| compound | space group | case | functional | remark | result | experiment |
|---|---|---|---|---|---|---|
| VCrMnO6 | No. 102 | - | r²SCAN+U | the magnetic order is undecided | maximum magnetic moment on an individual atom 2.57 Bohr magnetons; saturation magnetisation μ_0M_s 0.00 T; energetic preference for ferromagnetism over the lowest-lying alternative ordering -1 meV per magnetic atom | - |
| Ni6Zr5Mg4 | No. 38 | - | DFT-r2SCAN | - | net spin moment 0.00 μB per atom | - |
| HfMoO5 | Pm | at 2.5 GPa | DFT-HSE06 | - | theoretical direct band gap 2.697 eV | - |
| full-Heusler Ga2RhLi | - | - | PET-OMAD-S (machine-learned potential) | - | incompressibility 115 GPa | - |
| ZrTlTe2 | No. 156 | - | DFT-r2SCAN | - | formation energy -0.75 eV per atom | - |
| LaNiGe2Si | I4mm | - | DFT-r2SCAN | - | r2SCAN electron-phonon resistivity at room temperature in the lowest-resistivity direction 10.31 uOhm cm; resistivity anisotropy ρ_max/ρ_min (r2SCAN) 3.45; resistivity due to phonon scattering at 77 K, calculated with Ziman's formula 1.93 uOhm cm; temperature coefficient of resistivity (TCR) due to electron-phonon scattering at room temperature, calculated with r2SCAN 0.372 % per K; r2SCAN Drude scattering time τ at room temperature 16.3 fs; ħω_p (r²SCAN) 4.72 eV | - |
| Zr2MoC2N | No. 156 | - | DFT (LDA) | - | cell volume per atom 11.4 A^3/atom | - |
| ScYSe3 | No. 70 | - | r²SCAN+rVV10 | - | density 4.65 g/cm³; decomposition energy ΔE_d (compound minus competing phases) 0 meV atom⁻¹; cohesive energy 5.42 eV per atom | - |
| NiCaSi2O6 clinopyroxene | - | - | r²SCAN+U | - | density 3.81 g/cm³; decomposition energy ΔE_d (compound minus competing phases) -15 meV atom⁻¹ | - |
| Ca3Pa2Si10 | R-3m | - | DFT-r2SCAN | the magnetic order is undecided | maximum magnetic moment on an individual atom 0.32 Bohr magnetons; saturation magnetisation μ_0M_s 0.04 T; absolute spin polarisation at the Fermi level 1 %; energetic preference for ferromagnetism over the lowest-lying alternative ordering 1 meV per magnetic atom | - |
| TeSe2 | No. 12 | - | r²SCAN+rVV10 | - | density 5.64 g/cm³; decomposition energy ΔE_d (compound minus competing phases) 23 meV atom⁻¹; cohesive energy 2.63 eV per atom | - |
| TiHf2C3 | No. 164 | - | DFT (LDA) | - | formation energy -0.96 eV per atom | - |
| Zr11Te8 | No. 10 | - | r²SCAN+rVV10 | - | formation energy -0.89 eV per atom | - |
| CuPN2 | I-42d | - | HSE06, on the structure from r²SCANh | - | ε_∞ (HSE06) 5.39 | - |
| Mg5Sr | No. 191 | - | DFT-r2SCAN | - | highest Γ-point phonon frequency without LO–TO splitting 282 cm-1; lowest optical phonon frequency 75 cm-1; frequency ω for in-phase motion of strontium and its periodic copies 88 cm-1 | - |
| zinc-blende indium phosphide | - | - | PBEsol on HSE06 bands + spin-orbit coupling | - | one-third of the trace of the electron mobility tensor at room temperature 3701 cm2/V·s; μ_h (300 K, directional average) 166.5 cm2/V·s | electron mobility = 4600 cm²/(V s) (cubic, 300 K), hole mobility = 200 cm²/(V s) (300 K, handbook's upper value for pure samples) |
| Au5Cs3Te4 | No. 12 | - | r²SCAN+rVV10 | - | density 7.01 g/cm³; cohesive energy 3.18 eV per atom | - |
| Zn2IrNi2 | No. 12 | - | DFT-r2SCAN | the magnetic order is undecided | maximum magnetic moment on an individual atom 0.80 Bohr magnetons; saturation magnetisation μ_0M_s 0.15 T; absolute spin polarisation at the Fermi level 27 % | - |
| Na2La2V3O10 | I4/mmm | - | r²SCAN+U | - | formation energy -2.89 eV per atom | - |
| Cd2Rh | No. 123 | - | anisotropic Eliashberg theory in PBEsol | - | critical temperature within the anisotropic Migdal–Eliashberg formalism 0.0 K | - |
| BeFe2Si | No. 139 | - | DFT-r2SCAN | - | theoretical energy band gap 0.00 eV | - |
| Be3CH2 | No. 189 | - | DFT-r2SCAN | - | density 1.60 g/cm³; decomposition energy ΔE_d (compound minus competing phases) 250 meV atom⁻¹; cohesive energy 3.89 eV per atom | - |
| ordered Sc0.5In0.5N | No. 123 | - | GW (G₀W₀@PBE) | - | theoretical direct band gap 1.513 eV | - |
| Rh2YB2C(101) surface | No. 139 | - | DFT-r2SCAN | - | surface energy γ 2.05 J m-2 | - |
| AlLiGeO4 | No. 82 | - | PET-MAD-S 1.6 (machine-learned potential) | - | incompressibility 64 GPa | - |
| CoRbCs2Cl6 | No. 225 | - | r²SCAN+rVV10 | - | net spin moment 0.00 μB per atom | - |
| iron oxyfluoride (FeOF) | No. 29 | transition: Néel | r²SCAN+U fit to orders, mean field | - | T_N^MF (total-energy mapping) 773 K | - |
| NaZn2InS4 | R-3m | temperature: 300 | Boltzmann equation in r²SCAN | - | BTE-calculated mean phonon thermal conductivity κ_ph at room temperature using the r²SCAN functional 4.82 W m-1 K-1; r2SCAN BTE mode-averaged phonon linewidth normalized by frequency at room temperature 2.2 %; off-diagonal fraction κ_OD/κ_L at room temperature (BTE, r2SCAN) 4 % | - |
| Mn2Li5SbP2 | No. 139 | - | r²SCAN+rVV10 | - | cell volume per atom 16.5 A^3/atom | - |
| NiTiAs | No. 62 | - | DFT-r2SCAN | - | incompressibility 177 GPa | - |
| C11b niobium disilicide | - | - | DFT-PBE | - | net spin moment 0.00 μB per atom | - |
| uranyl bromide (UO2Br2) | No. 62 | - | r²SCAN+U | - | net spin moment 0.00 μB per atom | - |